At the PET-OMAD-S (machine-learned potential) level, chalcopyrite AuInS₂ shows a frequency of the lowest Γ-point optical mode (negative values denote imaginary frequencies) of -42.02 cm-1.
At the r²SCAN+rVV10 level, a (011) slab of Pd₂Te [Pnma] (remark: perhaps lowered by a distortion) shows a surface energy per unit area of 0.70 J/m².
According to r2SCAN, Zr3PbO [Cmcm] has a real part of the relative permittivity at 633 nm of 1.6 and an imaginary part of the dielectric constant at a wavelength of 633 nm of 19.
According to r²SCAN+D3(BJ), AsSe [P2₁/c] has a direction-averaged hole mass mh (harmonic mean) of 0.807 m₀.
According to r²SCAN+rVV10 and r²SCAN, GaPSe2S2 [P1] (remark: signs depend on the cell's orientation) has a piezoelectric polarisation per unit strain, e21 of 0.06 C/m², a piezoelectric polarisation per unit strain, e22 of 0.03 C/m², a piezoelectric polarisation per unit strain, e23 of 0.03 C/m², a piezoelectric polarisation per unit strain, e24 of -0.01 C/m², a piezoelectric polarisation per unit strain, e25 of -0.04 C/m² and a piezoelectric polarisation per unit strain, e26 of -0.02 C/m².
At the r²SCAN+rVV10 level, Tl2Cu(SeO3)2 [C2/m] shows a shortest Se–O distance of 1.69 Å, a shortest Cu–O distance of 1.92 Å and a shortest Tl–O distance of 2.47 Å.
As measured, Nb3Au (Pm-3n) has a volume of 17.66 Å³/atom (diffraction). According to SevenNet-0 (machine-learned potential), Nb3Au [P4/mmm] (remark: doubtful: it relaxed to a cell whose proportions differ from the given one's by over 8%) has an atomic volume of 18.4 A^3/atom.
At the r²SCAN+rVV10 level, Cs₂Y₂PaSe₆ [C2/m] shows a r.m.s. amplitude of vibration of cesium parallel to the a axis at 298 K of 0.165 Å, a √⟨u_b²⟩ of Cs at 298 K of 0.163 Å, a Cs c-axis RMS displacement at 298 K of 0.126 Å, a r.m.s. amplitude of vibration of yttrium parallel to the a axis at 298 K of 0.092 Å, a √⟨u_b²⟩ of Y at 298 K of 0.094 Å and an Y c-axis RMS displacement at 298 K of 0.118 Å.
According to r²SCAN+U, MnZr2TaO8 [C2/m] has a vibrational Helmholtz energy A_vib at 50 K of 66 meV per atom, a vibrational Helmholtz energy A_vib at 100 K of 65 meV per atom, a vibrational Helmholtz energy A_vib at 200 K of 56 meV per atom, a vibrational Helmholtz energy A_vib at 298 K of 40 meV per atom, a vibrational Helmholtz energy A_vib at 600 K of -46 meV per atom and a vibrational Helmholtz energy A_vib at 1000 K of -215 meV per atom.
According to MS0, MgZr4Se8 [C2/m] has a density of states N(E) averaged over approximately EF ± 0.4 eV of 0.390 states/eV per atom.
According to r2SCAN, a (130) slab of Tc₂MnB [Cmcm] has a work function of 4.68 eV.
At the MN15 level, ScInN2 [I41/amd] (-0.75% biaxial strain in the (001) plane) shows a computed Eg (direct) of 4.360 eV.
According to r²SCAN+rVV10, NaVP₂Se₆ [C2] has a magnetic moment of 0.20 μB per atom.
At the r2SCAN level, Y2AlSiC [P21/m] shows an EFG tensor eigenvalue Vzz for Al of -3.92 ×10²¹ V/m², an Al quadrupolar asymmetry parameter ηQ of 0.77, an absolute value of the nuclear quadrupole coupling constant of aluminum of 13.9 MHz, a highest NQR transition frequency for Al of 3.82 MHz, an EFG tensor eigenvalue Vzz for Si of -1.22 ×10²¹ V/m² and a Si quadrupolar asymmetry parameter ηQ of 0.36.
At the r2SCAN level, Sr3Ir3Si2 [Pnma] shows a Sr 4d partial density of states at the Fermi level per eV per Sr atom of 0.27, an Ir 5d partial density of states at the Fermi level per eV per Ir atom of 0.42 and a Si 3p partial density of states at the Fermi level per eV per Si atom of 0.38.
According to r2SCAN, HgGe(PO₄)₂ [C2/m] has a mercury 5d occupation number per atom of 9.8, a band center ε_5d − E_VBM of occupied Hg states of -4.89 eV, a germanium 4s occupation number per atom of 0.6, a band center ε_4s − E_VBM of occupied Ge states of -10.01 eV, a germanium 4p occupation number per atom of 1.0 and a band center ε_4p − E_VBM of occupied Ge states of -6.90 eV.
At the r²SCAN+rVV10 level, C₁₂H₁₅ClN₂OS [P-1] shows a Pugh's ratio B/G of 2.37, a compressional wave velocity of 3.62 km s⁻¹, a shear sound velocity of 1.88 km s⁻¹, an average sound speed v_avg of 2.11 km s⁻¹, a T_Debye of 292 K and a minimum phonon thermal conductivity of 0.89 W/m·K.
According to r2SCAN, SrCaSc₂O₅ [Cmcm] has a computed direct gap Eg^dir of 3.92 eV.
At the r2SCAN level, AgAuZnAl [F-43m] shows an atomic volume of 15.7 A^3/atom.
At the r2SCAN level, a (103) slab of SrNi₂As₂ [I4/mmm] (Ni-terminated, with As beneath) shows a work function of 3.77 eV.
According to PET-MAD-S 1.6+D3(BJ) (machine-learned potential), Ga4P2AsSb [Pmm2] has a bulk modulus B of 68 GPa.
According to r2SCAN, K3Bi2PaO9 [P-3m1] has a computed band-gap energy of 0.38 eV.
According to r2SCAN, NiAl₂S₄ [P4₁22] has a me* of 5.00 m₀.
According to HSE06, SrLaBiTe [P4/mmm] (temperature: 300) has a lattice thermal conductivity along the most conductive direction at 300 K from the Boltzmann transport equation with HSE06 of 8.44 W/m·K, a directionally averaged lattice thermal conductivity κL of the isotopically pure crystal at 300 K from the HSE06 phonon BTE of 8.23 W/m·K, a 4ph share of the total scattering rate of heat-carrying phonons at 300 K (HSE06 phonon BTE) of 14.1 %, a κ-weighted median phonon MFP (HSE06, BTE, 300 K) of 33.3 nm, a κL along a at 300 K (HSE06, BTE) of 8.44 W/m·K and a κ_lat along the b axis at 300 K from the phonon Boltzmann equation in HSE06 of 8.44 W/m·K.
According to mBEEF, Li3AgSc4Se8 [P-3m1] has a computed band-gap energy of 1.28 eV.
According to HSEsol, a neutral W vacancy defect (v_W) (site 1 of 2) in TiNbW₄N₆ [Pmm2] (48-atom supercell) has a density of states N(E) averaged over approximately EF ± 0.4 eV of 0.240 states/eV per atom.
According to r²SCAN+rVV10, hexagonal Hf (0001)/cubic BAs (111)A, coincidence cell 3 (remark: this method failed a lab check: work of separation) has a work of separation per unit area of 3.96 J/m².
At the r²SCAN+rVV10 level, Rb₄NaPa₃Te₈ [R-3m] shows a mean atoms-in-molecules (AIM) basin volume for Rb of 30.0 Å3, a mean atoms-in-molecules (AIM) basin volume for Na of 10.1 Å3, a mean atoms-in-molecules (AIM) basin volume for Pa of 24.3 Å3 and a mean atoms-in-molecules (AIM) basin volume for Te of 51.1 Å3.
At the HSE06 + spin-orbit coupling level, Sc₂S₃ [C2/m] shows an electrical conductivity per relaxation time σ/τ of the undoped material in its most conductive direction at 900 K of 7.2e-05 ×10¹⁸ per Ω m s, an undoped electrical conductivity normalised by relaxation time τ (second principal axis, 900 K) of 6.3e-05 ×10¹⁸ per Ω m s and a σ3/τ (undoped, 900 K) of 5.9e-05 ×10¹⁸ per Ω m s.
At the r²SCAN with HSE06 band edges level, Zn at the Sc position (Zn_Sc) in MgScGaO₄ [Imma] (under the most favorable growth conditions for the defect) (remark: further charges may be stable) shows a defect formation energy of the 0 charge state for EF at the valence band edge of 1.16 eV and a defect formation energy of the -1 charge state for EF at the valence band edge of 2.69 eV.
At the WC level, TiVFeCo [F-43m] (+1.6% isotropic strain within the (001) plane) shows a density of states N(E) averaged over approximately EF ± 0.2 eV of 0.978 states/eV per atom, a mean Fermi velocity ⟨vF⟩ of 2.218 10⁵ m/s, an electron spin polarization in an energy window around EF of 62.52 % and a largest local spin magnetic moment μ_spin of 1.108 Bohr magnetons.
At the r2SCAN level, MoTe₂O₇ [P2₁/c] (at 600 kelvin) shows a lattice thermal conductivity along the a axis of 1.1 W/m·K, a lattice thermal conductivity along [010] of 0.98 W/m·K and a κph ∥ c of 1.2 W/m·K.